Simulation summary

When Ti₂CuAl (P4/mmm) is calculated with r²SCAN, the density of states within about 0.2 eV of the Fermi level is 1.156 states/eV per atom, the mean Fermi velocity is 2.972 10⁵ m/s, the Drude plasma energy (mean over directions) is 5.042 eV and the resistivity times mean free path, ρλ (mean over directions) is 7.248 10⁻¹⁶ Ω m².
We ran r²SCAN+rVV10 on the (111) surface of YH (P42/mmc) and found that its surface energy is 1.4 J/m².
We ran r²SCAN on Cu₂GaAl₂ (P3̄m1) and found that its shear modulus is 42 GPa and its Young's modulus is 112 GPa.
When CsBaBr₃ (Cmcm) is calculated with DD-r²SCANH with spin-orbit coupling, the excess of the least direct gap over the band gap by DD-r2SCANH is 0.02 eV.
When Ba₃Fe₆As₈ (Cm) is calculated with a learned potential, on a structure that the potential relaxed and DFT didn't, the volume by a learned potential, on a structure that it relaxed and DFT didn't is 22.74 Å³ per atom, the formation energy by a learned potential, on a structure that it relaxed and DFT didn't is -0.461 eV per atom and the energy above rivals by a learned potential, on a structure that it relaxed and DFT didn't is 131 meV per atom.
We ran HSE06 on Lu2BiS3Cl3 (Pmmn) and found that its theoretical least direct gap is 2.78 eV.
As measured, HgBr2 (Cmc21) has a volume of 32.73 Å³/atom (diffraction). We ran PBE+D3(BJ) on HgBr₂ (mercuric bromide) (R3̄m) and found that its volume is 30 Å³ per atom.
When a two-dimensional structure of W₂MoS₃Se₃ (Cm) (N = 2 layers) is calculated with PET-OMat-S+D3(BJ) (machine-learned potential), the cleavage energy is 0.5 J/m².
When AlMoC₂ (P6̄m2) is calculated with GGA-PBE, the formation energy is 0.2 eV per atom.
We ran GW (G0W0 from r²SCAN) on Cs2NbO3F (Cm) and found that its theoretical band gap is 4.4 eV.
We ran r²SCAN+rVV10 on CsPdPSe₄ (I4/mcm) and found that its density is 3.96 g/cm³, its energy above competing phases is 39 meV/atom and its cohesive energy is 3.38 eV/atom.
When KAgAl₂Cl₈ (I4̄) is calculated with r²SCAN+rVV10, the net magnetic moment is 0.0 μB per atom.
When NbZrTi₂N₄ (P4/mmm) is calculated with TPSS (remark: doubtful: it includes the strain energy of another functional's geometry), the formation energy is -1.5 eV per atom.
Measurements on SiRu (phase not stated) find a formation enthalpy of -0.438 eV/atom (298 K). When CsCl-type SiRu is calculated with GGA-PBEsol, the formation energy is -0.7 eV per atom.
When Cs₅GdS₄ (I222) is calculated with GGA-PBE, the density is 3.42 g/cm³, the energy above competing phases is 58 meV/atom and the cohesive energy is 3.25 eV/atom.
We ran r²SCAN on Mo₂Si₃ (I4/mmm) and found that its net magnetic moment is 0.0 μB per atom.